Simulation summary

compound; space group; case; method; result; measured
ZnSiTe3; -; 2D sheet; GGA-PBEsol; electronic density of states near the Fermi level (within about 0.2 eV) 0.357 states/eV per atom; -
CdI2-type palladium ditelluride; -; -3% [11-20] uniaxial strain; GGA-PBEsol; "electronic density of states near the Fermi level (within about 0.2 eV) 0.480 states/eV per atom; average band velocity magnitude at EF 6.820 10⁵ m/s; free-carrier plasma energy averaged over all directions 5.830 eV; (ρλ)_avg over directions 12.42 10⁻¹⁶ Ω m²; E_strain 5.181 meV/atom; applied uniaxial stress (σ > 0 for tension) -2.256 GPa"; unstrained PdTe2 (P-3m1): plasma energy 4.5 eV (in the basal plane, 10 K, infrared reflectivity)
Ti3CN2; I4/mmm; on the lattice of Zr3CN2; rev-vdW-DF2; electronic density of states near the Fermi level (within about 0.2 eV) 0.481 states/eV per atom; -
Zn2BiBr; R-3m; at 2 GPa; DFT-LDA; "electronic density of states near the Fermi level (within about 0.2 eV) 0.324 states/eV per atom; average band velocity magnitude at EF 8.306 10⁵ m/s"; -
body-centered cubic lithium metal; -; +1.6% (001) biaxial strain, out-of-plane dimension fixed; DFT-LDA; "electronic density of states near the Fermi level (within about 0.2 eV) 0.479 states/eV per atom; average band velocity magnitude at EF 8.269 10⁵ m/s; free-carrier plasma energy averaged over all directions 6.781 eV; intraband plasma frequency ωp (E ∥ ab) 6.776 eV; Drude plasma frequency for light polarized along c 6.791 eV; (ρλ)_avg over directions 9.153 10⁻¹⁶ Ω m²"; unstrained Li (Im-3m): plasma energy 6.4 eV (by fitting optical data)
TiTaMoAl5; P4/mmm; -; GGA-PBEsol; "electronic density of states near the Fermi level (within about 0.2 eV) 0.618 states/eV per atom; Voigt–Reuss–Hill shear modulus 62.39 GPa; Young's modulus E in the Hill approximation 162.6 GPa; elastic stiffness coefficient c11 183.9 GPa; elastic stiffness coefficient c12 151.5 GPa; elastic stiffness coefficient c13 92.92 GPa"; -
fluorite-type cobalt disilicide; -; at p = 10 GPa; r²SCAN; "electronic density of states near the Fermi level (within about 0.2 eV) 0.306 states/eV per atom; average band velocity magnitude at EF 8.112 10⁵ m/s; free-carrier plasma energy averaged over all directions 6.749 eV; (ρλ)_avg over directions 9.070 10⁻¹⁶ Ω m²"; CoSi2 (Fm-3m) at ambient pressure: plasma energy 5.8 eV (optical)
Ti2ZrC3; I4/mmm; on the lattice of Ti2VC3; GGA-PBEsol; "electronic density of states near the Fermi level (within about 0.2 eV) 0.127 states/eV per atom; free-carrier plasma energy averaged over all directions 3.293 eV; Drude plasma frequency for light polarized along c 3.366 eV; (ρλ)_avg over directions 27.25 10⁻¹⁶ Ω m²; ρ0λ within the basal plane 28.41 10⁻¹⁶ Ω m²; ρλ figure of merit for c-axis transport 25.17 10⁻¹⁶ Ω m²"; -
molybdenum; -; uniaxial strain ∥ [111]: +3%, transverse dimensions constant; r²SCAN; "electronic density of states near the Fermi level (within about 0.2 eV) 0.573 states/eV per atom; average band velocity magnitude at EF 8.232 10⁵ m/s; free-carrier plasma energy averaged over all directions 8.341 eV; intraband plasma frequency ωp (E ∥ ab) 8.320 eV; Drude plasma frequency for light polarized along c 8.383 eV; (ρλ)_avg over directions 6.537 10⁻¹⁶ Ω m²"; "Mo (Im-3m): product of resistivity and mean free path 7.7 10⁻¹⁶ Ω m² (film, 295 K, by Fuchs' model, Fuchs-Sondheimer fit of resistivity against thickness); unstrained Mo (Im-3m): plasma energy 7.5 eV, plasma energy 7.2 eV (295 K, Drude fit), plasma energy 5.78 eV (from infrared Drude fit, optical)"
TiCuAl; No. 156; keeping the NiCuAl lattice; GGA-PBE; "electronic density of states near the Fermi level (within about 0.2 eV) 0.551 states/eV per atom; average band velocity magnitude at EF 2.433 10⁵ m/s"; -
sodium zinc antimonide; No. 129; (001) in-plane biaxial strain of -1%; GGA-PBEsol; "electronic density of states near the Fermi level (within about 0.2 eV) 0.092 states/eV per atom; free-carrier plasma energy averaged over all directions 1.604 eV; intraband plasma frequency ωp (E ∥ ab) 1.931 eV; Drude plasma frequency for light polarized along c 0.512 eV; (ρλ)_avg over directions 97.64 10⁻¹⁶ Ω m²; ρ0λ within the basal plane 71.46 10⁻¹⁶ Ω m²"; -
nickel monoboride; -; film, in (001) orientation,, t ≈ 9 Å, outermost B atoms replaced with P; GGA-PBEsol; electronic density of states near the Fermi level (within about 0.2 eV) 0.315 states/eV per atom; -
TaCrC2; P4/mmm; at 5 GPa; GGA-PBE; "electronic density of states near the Fermi level (within about 0.2 eV) 0.523 states/eV per atom; average band velocity magnitude at EF 3.438 10⁵ m/s; spin polarization near the Fermi level 44.36 %; largest local spin magnetic moment μ_spin 2.096 μ_B"; -
Sn3Si5; No. 115; keeping the Ge3Si5 lattice; GGA-PBEsol; electronic density of states near the Fermi level (within about 0.2 eV) 0.048 states/eV per atom; -
TiAl2; No. 63; -; PW91; electronic density of states near the Fermi level (within about 0.2 eV) 0.724 states/eV per atom; -
Nb2CGa; No. 194; keeping the Nb2CP lattice; GGA-PBE; electronic density of states near the Fermi level (within about 0.2 eV) 0.351 states/eV per atom; -